Calculated properties

* Cr1 F6 Fe1 Na2 in No. 12: GGA-PBE wavenumber of the lowest-lying optical phonon at the Brillouin zone centre (negative if imaginary) -262.1 cm^-1
* Ba2 N1 in No. 166: isotropic Eliashberg theory in PBEsol isotropic Eliashberg T_c 1.6 K
* NaNbS2 in P63/mmc, -1% uniaxial strain along [0001]: GGA-PBEsol average electron effective mass 0.55 mₑ
* Be1 O6 P2 in No. 43: r²SCAN+rVV10 atomic volume 16 Å3/atom [experiment: Be1 O6 P2 (P21/c): volume 11.51 Å³/atom (diffraction)]
* Ba3 Bi2 Ca3 Ga1 in No. 189: r²SCAN highest magnetic moment on any atom 0.08 Bohr magnetons, μ_0M_s 0.03 T, absolute DOS spin polarization at E_F 94 %, ferromagnetic stabilization energy relative to the lowest competing magnetic order 21 meV per magnetic atom
* dolomite-type BaSn(BO3)2: r²SCAN+rVV10 G-modulus 43.1 GPa, elastic modulus (E) 115 GPa
* zinc-blende AlSb: GGA-PBEsol calculated density 4.208 g cm⁻³, mean NN distance 2.671 Å, lattice parameter a 6.169 Å, average distance from the Al site to its 4 nearest neighbors 2.671 Å [experiment: density 4.3 g/cm³ (zincblende, 300 K), a = 6.136 Å (sphalerite, 298 K)]
* Ca2 Ga1 Si2 Tb3 in No. 63: r²SCAN (remark: 4f moments left out; the magnetic order is undecided) magnetic moment per atom 0.0 μB/atom
* Be2 H6 Mg1 in No. 122: r²SCAN magnetic moment per atom 0.0 μB/atom
* marcasite FeS2, at a pressure of 5 GPa: LDA orientationally averaged effective hole mass (harmonic average) 0.679 mₑ
* Cl1 I1 Sn1 in No. 62: r²SCAN+rVV10 atomic volume 30 Å3/atom
* Sc2InAlN4 in R-3m: PET-OMAD-S (machine-learned potential) wavenumber of the lowest-lying optical phonon at the Brillouin zone centre (negative if imaginary) 117.5 cm^-1, mean κ_lat (T = 300 K) 8.648 W/(m·K), phonon thermal conductivity perpendicular to the c-axis at 300 K 10.25 W/(m·K), c-axis phonon thermal conductivity κ_ph at T = 300 K 5.436 W/(m·K), average lattice thermal conductivity of the isotopically pure crystal at 300 K 8.653 W/(m·K)
* rhombohedral BiAlO3: r²SCAN compression modulus 133 GPa
* antifluorite Na2Se in Fm-3m, -3% uniaxial strain along [001]: PET-OMAD-S (machine-learned potential) E_strain 2.716 meV atom⁻¹, uniaxial stress σ (positive in tension) -1.129 GPa
* Mg2 O4 Si1 in No. 227, (001)-plane biaxial strain: -0.8%: GGA-PBEsol wavenumber of the lowest-lying optical phonon at the Brillouin zone centre (negative if imaginary) 201.3 cm^-1, mean κ_lat (T = 300 K) 34.49 W/(m·K), phonon thermal conductivity perpendicular to the c-axis at 300 K 35.33 W/(m·K), c-axis phonon thermal conductivity κ_ph at T = 300 K 32.83 W/(m·K), average lattice thermal conductivity of the isotopically pure crystal at 300 K 35.58 W/(m·K) [experiment: unstrained Mg2 O4 Si1 (forsterite, Pnma): thermal conductivity 5.06 W/(m K) (293 K), thermal conductivity 3.336 W/(m K) (ceramic)]
* Pd1 Se3 Sr2 in No. 71: GGA-PBEsol E_form -1.4 eV/atom
* Co1 La2 Li1 O6 in No. 148: r²SCAN+U (remark: the magnetic order is undecided) highest magnetic moment on any atom 1.66 Bohr magnetons, μ_0M_s 0.00 T, ferromagnetic stabilization energy relative to the lowest competing magnetic order -1 meV per magnetic atom
* Ge3 Mn1 Te4 in No. 160: r²SCAN+rVV10 calculated bandgap energy 0.6 eV
* K2SnGeF6 in R3: HSE06 calculated lowest direct bandgap 5.62 eV
* As3 B1 Be7 in No. 160: r²SCAN magnetic moment per atom 0.0 μB/atom
* Ba1 Hf1 N2 in No. 129: r²SCAN+rVV10 magnetic moment per atom 0.0 μB/atom
* Ba2 Ho1 O6 W1 in No. 139: r²SCAN+U E_form -3.2 eV/atom
* CuAu-type InGaP2: HSE06@PBE calculated direct gap E_g,dir 1.766 eV [experiment: InGaP2 (alloy, F-43m): band gap 1.9 eV (295 K)]
* Pt1 S4 Sn1 in No. 10, nanosheet, 3 ML: PET-MAD-S 1.6+D3(BJ) (machine-learned potential) energy of cleavage 0.4 J/m2